Crystal; Symmetry; Case; lab value; Functional; Result
RbLa2CuTeSe3; Cmcm; element: Cu; -; a learned potential, harmonic, at constant volume, on a structure that the potential relaxed and DFT didn't; harmonic vibrational heat capacity at T = 298 K using a machine-learning force field (MLFF) 194.4 J/(mol K)
B1 F4 Na1; I41/a; -; B1 F4 Na1 (Cmcm): standard entropy = 145.3 J/(mol K) (298.15 K, evaluated compilation); a learned potential, harmonic, on a structure that the potential relaxed and DFT didn't; "upper-to-lower edge frequency ratio of the lowest phonon band gap (machine-learning potential, 1 if no gap) 1.53; zero-point vibrational energy (ZPVE) from a machine-learning interatomic potential 78.9 meV/atom; vibrational entropy at 298 K from a machine-learning potential 130.2 J/(mol K)"
Ir2 Ti1 Zn1; Fm-3m; element: Zn; -; PBEsol, harmonic; "top-to-bottom frequency ratio of the lowest-lying gap in the PBEsol phonon spectrum (1 when there is no gap) 1.13; zero-point vibrational energy calculated with PBEsol 33.5 meV/atom; vibrational entropy at 298 K (PBEsol) 126.0 J/(mol K); PBEsol zinc phonon band center 196 cm⁻¹; Zn-sublattice mean force constant with the PBEsol functional 157 N/m; one-dimensional root mean square displacement of zinc atoms at 0 K (PBEsol) 0.0382 Å"
Ga2 O5 Si1; P-1; -; -; a learned potential, harmonic, at constant volume, on a structure that the potential relaxed and DFT didn't; harmonic vibrational heat capacity at T = 298 K using a machine-learning force field (MLFF) 132.8 J/(mol K)
InAl2P2N; P3m1; -; -; PET-OMAD-S (machine-learned potential); absolute entropy at 298.15 K 134.52 J/(mol K)
Al1 Li2 Pd1; F-43m; -; -; PBEsol; "lowest optical phonon frequency at Γ (imaginary shown as negative) 204.7 cm⁻¹; directionally averaged linear coefficient of thermal expansion (CTE) at 300 K 16.91 ppm/°C; average Grüneisen parameter at 300 K 1.451; Cp at 300 K 88.36 J/(mol K); absolute entropy at 298.15 K 99.36 J/(mol K)"
F1 K1; Fm-3m; P = 15 GPa; F1 K1 (Fm-3m) at ambient pressure: heat capacity = 50 J/(mol K) (298 K), standard entropy = 66.6 J/(mol K) (298 K); PBEsol; "Cp at 300 K 44.68 J/(mol K); absolute entropy at 298.15 K 52.26 J/(mol K)"
Ag1 Rb1 Se1; P4/nmm; element: Ag; -; PBEsol, harmonic, at constant volume; isochoric heat capacity at T = 298 K from harmonic lattice dynamics (DFT-PBEsol) 73.5 J/(mol K)
Al1 La1; Pm-3m; -; -; a learned potential, harmonic, on a structure that the potential relaxed and DFT didn't; "upper-to-lower edge frequency ratio of the lowest phonon band gap (machine-learning potential, 1 if no gap) 1.47; zero-point vibrational energy (ZPVE) from a machine-learning interatomic potential 27.4 meV/atom; vibrational entropy at 298 K from a machine-learning potential 76.0 J/(mol K)"
ordered Ga0.5Al0.5N; P4/mmm; -; -; PBEsol; absolute entropy at 298.15 K 30.12 J/(mol K)
Tm6In2B; Fm-3m; -; -; PBEsol, harmonic; "top-to-bottom frequency ratio of the lowest-lying gap in the PBEsol phonon spectrum (1 when there is no gap) 1.05; zero-point vibrational energy calculated with PBEsol 25.5 meV/atom; vibrational entropy at 298 K (PBEsol) 387.9 J/(mol K); isochoric heat capacity at T = 298 K from harmonic lattice dynamics (DFT-PBEsol) 211.5 J/(mol K)"
Au; -; P = 6 GPa; "Au (Fm-3m) at ambient pressure: linear thermal expansion coefficient = 14.2 10⁻⁶/K (annealed), Grüneisen parameter = 2.97, heat capacity = 25.2 J/(mol K) (298 K, commercially pure); Au (fcc, Fm-3m) at ambient pressure: standard entropy = 47.4 J/(mol K) (298.15 K)"; PET-OMAD-S (machine-learned potential); "directionally averaged linear coefficient of thermal expansion (CTE) at 300 K 13.25 ppm/°C; average Grüneisen parameter at 300 K 3.161; Cp at 300 K 25.35 J/(mol K); absolute entropy at 298.15 K 45.90 J/(mol K)"
Cu2 Li2 Na2 Se3; I4mm; temperature: 300; -; PET-MAD, anharmonic (SCPH), at 300 K, on a structure that the potential relaxed and DFT didn't; "volume at 300 K from SCPH with a machine-learned potential 18.92 Å³/atom; vibrational entropy at 300 K from SCPH with a machine-learning potential 319.5 J/(mol K)"
ScZr2Ga2; P4/mbm; -; -; a learned potential, harmonic, on a structure that the potential relaxed and DFT didn't; "upper-to-lower edge frequency ratio of the lowest phonon band gap (machine-learning potential, 1 if no gap) 1; zero-point vibrational energy (ZPVE) from a machine-learning interatomic potential 29.9 meV/atom; vibrational entropy at 298 K from a machine-learning potential 167.5 J/(mol K)"
Ba1 Li1 Sb1; P63/mmc; element: Sb; -; a learned potential, harmonic, on a structure that the potential relaxed and DFT didn't; "upper-to-lower edge frequency ratio of the lowest phonon band gap (machine-learning potential, 1 if no gap) 1.65; zero-point vibrational energy (ZPVE) from a machine-learning interatomic potential 28.7 meV/atom; vibrational entropy at 298 K from a machine-learning potential 117.6 J/(mol K); centroid of the Sb partial VDOS from a machine-learned force field (MLFF) 90 cm⁻¹; rms displacement of Sb along one axis at 298 K from a machine-learned potential 0.105 Å"
Cu1 Mn2 Ni1 O6; R3; -; -; PBEsol, harmonic; "top-to-bottom frequency ratio of the lowest-lying gap in the PBEsol phonon spectrum (1 when there is no gap) 1.02; zero-point vibrational energy calculated with PBEsol 70.0 meV/atom; vibrational entropy at 298 K (PBEsol) 164 J/(mol K); isochoric heat capacity at T = 298 K from harmonic lattice dynamics (DFT-PBEsol) 187 J/(mol K)"
Cs1 Cu1 O1; I4/mmm; -; -; PBEsol, harmonic; "top-to-bottom frequency ratio of the lowest-lying gap in the PBEsol phonon spectrum (1 when there is no gap) 1.06; zero-point vibrational energy calculated with PBEsol 38.3 meV/atom; vibrational entropy at 298 K (PBEsol) 113.7 J/(mol K); isochoric heat capacity at T = 298 K from harmonic lattice dynamics (DFT-PBEsol) 66.0 J/(mol K)"
SrHf(BO3)2; R-3; element: Sr; -; PBEsol, harmonic, at constant volume; isochoric heat capacity at T = 298 K from harmonic lattice dynamics (DFT-PBEsol) 164 J/(mol K)
Ga2 Li1 Ru1; Fm-3m; element: Ru; -; PBEsol, harmonic; "top-to-bottom frequency ratio of the lowest-lying gap in the PBEsol phonon spectrum (1 when there is no gap) 2.03; zero-point vibrational energy calculated with PBEsol 38.3 meV/atom; vibrational entropy at 298 K (PBEsol) 124.8 J/(mol K); PBEsol ruthenium phonon band center 125 cm⁻¹; Ru-sublattice mean force constant with the PBEsol functional 111 N/m; one-dimensional root mean square displacement of ruthenium atoms at 0 K (PBEsol) 0.0415 Å"
Al8 Au1; Cmmm; -; -; PBEsol, quasi-harmonic to first order, at constant pressure, with the electrons' part, if any; isobaric heat capacity Cp at 300 K (PBEsol) 215.1 J/(mol K)
rutile-type IrO2; -; P = 12 GPa; "IrO2 (P42/mnm) at ambient pressure: linear thermal expansion coefficient = 3.8 10⁻⁶/K (in the basal plane, 300 K), heat capacity = 57.3 J/(mol K) (298 K); IrO2 (tetragonal, P42/mnm) at ambient pressure: standard entropy = 51 J/(mol K) (298 K)"; PET-OMAD-S (machine-learned potential); "lowest optical phonon frequency at Γ (imaginary shown as negative) 132.0 cm⁻¹; directionally averaged linear coefficient of thermal expansion (CTE) at 300 K 1.555 ppm/°C; average Grüneisen parameter at 300 K 0.565; Cp at 300 K 50.16 J/(mol K); absolute entropy at 298.15 K 48.24 J/(mol K)"
bcc Li; -; -; linear thermal expansion coefficient = 46.6 10⁻⁶/K (293 K), Grüneisen parameter = 0.81, heat capacity = 24.77 J/(mol K) (298.15 K), standard entropy = 29.12 J/(mol K) (298.15 K); PBE; "directionally averaged linear coefficient of thermal expansion (CTE) at 300 K 38.77 ppm/°C; average Grüneisen parameter at 300 K 0.864; Cp at 300 K 23.67 J/(mol K); absolute entropy at 298.15 K 27.56 J/(mol K)"
wolframite-type NiMoO4; -; -; NiMoO4 (C2/m): standard entropy = 117.6 J/(mol K); PBEsol, harmonic; "top-to-bottom frequency ratio of the lowest-lying gap in the PBEsol phonon spectrum (1 when there is no gap) 1.04; zero-point vibrational energy calculated with PBEsol 70.6 meV/atom; vibrational entropy at 298 K (PBEsol) 103.2 J/(mol K)"
Ba1 N1 Nb1 O2; P4mm; -; -; PBEsol, harmonic, at constant volume; isochoric heat capacity at T = 298 K from harmonic lattice dynamics (DFT-PBEsol) 100.5 J/(mol K)